Calculated properties

[first-order quasi-harmonic phonons in HSE06 (with r²SCAN's k-mesh correction)] alpha-Sr3(PO4)2: HSE06 volume at 300 K including vibrational effects = 13.14 Å³ per atom, fraction of the positive expansion contribution compensated by NTE modes (mode Grüneisen parameter γ_i < 0) at 300 K, calculated with HSE06 = 0.00 %; vs measured: volume = 12.69 Å³/atom (diffraction)